According to DFT (r2SCAN), stannite CZSiS ((110) plane strained biaxially by -1.6%) has an atomic volume of 17.5 Å^3/atom. As measured, unstrained Cu2ZnSiS4 (Pmn21) has a volume of 18.26 Å³/atom (296 K, diffraction).
At the hybrid DFT (HSE06) level, electrons in Ho2Be2SiO7 (space group P-421m) shows a Seebeck coefficient (1e+18 cm⁻³ doping, 300 K) of -416 μV K⁻¹, a Seebeck coefficient (1e+19 cm⁻³ doping, 300 K) of -224 μV K⁻¹ and a Seebeck coefficient (1e+20 cm⁻³ doping, 300 K) of -75 μV K⁻¹.